First-principles data

We ran r²SCAN on CePt3B (P4mm) and found that its E_hull is 0.0 meV atom⁻¹, its cohesion energy is 6.41 eV/atom, its total DOS at the Fermi energy is 0.48 per eV per atom, its Sommerfeld constant without mass enhancement is 5.65 mJ/(mol K²), its volumetric mass density is 14.89 g/cm3 and its formation enthalpy with spin-orbit coupling is -0.936 eV/atom. When it is measured, the Sommerfeld coefficient is 57 mJ/(mol K²) (from the heat capacity). We ran r2SCAN+rVV10 on CaIn3Bi2 (C2/c, #15) and found that its E_hull is 66 meV atom⁻¹, its cohesion energy is 2.82 eV/atom, its total DOS at the Fermi energy is 0.32 per eV per atom, its Sommerfeld constant without mass enhancement is 4.56 mJ/(mol K²), its volumetric mass density is 7.73 g/cm3 and its formation enthalpy with spin-orbit coupling is -0.277 eV/atom. When CeAu4Si2 (Cmmm) is calculated with r²SCAN, the E_hull is 0.0 meV atom⁻¹, the cohesion energy is 4.36 eV/atom, the total DOS at the Fermi energy is 0.34 per eV per atom, the Sommerfeld constant without mass enhancement is 5.67 mJ/(mol K²), the volumetric mass density is 12.41 g/cm3 and the formation enthalpy with spin-orbit coupling is -0.516 eV/atom. We ran r²SCAN on SrPdPt2Ge2 (P-3m1, #164) and found that its E_hull is 11 meV atom⁻¹, its cohesion energy is 4.94 eV/atom, its total DOS at the Fermi energy is 0.40 per eV per atom, its Sommerfeld constant without mass enhancement is 5.64 mJ/(mol K²), its volumetric mass density is 10.45 g/cm3 and its formation enthalpy with spin-orbit coupling is -0.753 eV/atom. When HfPtAg (P4/nmm, #129) is calculated with r²SCAN, the E_hull is 90 meV atom⁻¹, the cohesion energy is 5.70 eV/atom, the total DOS at the Fermi energy is 0.28 per eV per atom, the Sommerfeld constant without mass enhancement is 2.01 mJ/(mol K²), the volumetric mass density is 14.86 g/cm3 and the formation enthalpy with spin-orbit coupling is -0.712 eV/atom. When Au7Zn2Ga2 (C2/m, #12) is calculated with r²SCAN, the E_hull is 73 meV atom⁻¹, the cohesion energy is 3.07 eV/atom, the total DOS at the Fermi energy is 0.28 per eV per atom, the Sommerfeld constant without mass enhancement is 7.4 mJ/(mol K²), the volumetric mass density is 13.95 g/cm3 and the formation enthalpy with spin-orbit coupling is -0.115 eV/atom. We ran r²SCAN on CaMg4Zn2 (P42/mnm, #136) and found that its E_hull is 17 meV atom⁻¹, its cohesion energy is 1.82 eV/atom, its total DOS at the Fermi energy is 0.55 per eV per atom, its Sommerfeld constant without mass enhancement is 9.03 mJ/(mol K²) and its volumetric mass density is 2.85 g/cm3. We ran r²SCAN on LaPd2Au3 (Imm2, #44) and found that its E_hull is 0.0 meV atom⁻¹, its cohesion energy is 4.43 eV/atom, its total DOS at the Fermi energy is 0.17 per eV per atom, its Sommerfeld constant without mass enhancement is 2.34 mJ/(mol K²), its volumetric mass density is 13.5 g/cm3 and its formation enthalpy with spin-orbit coupling is -0.694 eV/atom. When Sr3Pt3Zn2 (Cmcm, #63) is calculated with r²SCAN, the E_hull is 31 meV atom⁻¹, the cohesion energy is 3.96 eV/atom, the total DOS at the Fermi energy is 0.35 per eV per atom, the Sommerfeld constant without mass enhancement is 6.56 mJ/(mol K²), the volumetric mass density is 8.79 g/cm3 and the formation enthalpy with spin-orbit coupling is -0.744 eV/atom. When Sc6WTe2 (P-62m) is calculated with r²SCAN, the E_hull is 30 meV atom⁻¹, the cohesion energy is 4.67 eV/atom, the total DOS at the Fermi energy is 0.83 per eV per atom, the Sommerfeld constant without mass enhancement is 17.64 mJ/(mol K²), the volumetric mass density is 5.70 g/cm3 and the formation enthalpy with spin-orbit coupling is -0.581 eV/atom. We ran r²SCAN on CaPd2P2 (I4/mmm, #139) and found that its E_hull is 0.0 meV atom⁻¹, its cohesion energy is 4.34 eV/atom, its total DOS at the Fermi energy is 0.35 per eV per atom, its Sommerfeld constant without mass enhancement is 4.10 mJ/(mol K²) and its volumetric mass density is 6.28 g/cm3. In experiments on it, the Sommerfeld coefficient is 6.2 mJ/(mol K²) (by low-temperature heat capacity, on a single crystal). When La3AlO (Pm-3m, #221) is calculated with r2SCAN+rVV10, the E_hull is 0.0 meV atom⁻¹, the cohesion energy is 5.34 eV/atom, the total DOS at the Fermi energy is 0.48 per eV per atom, the Sommerfeld constant without mass enhancement is 5.70 mJ/(mol K²) and the volumetric mass density is 6.04 g/cm3.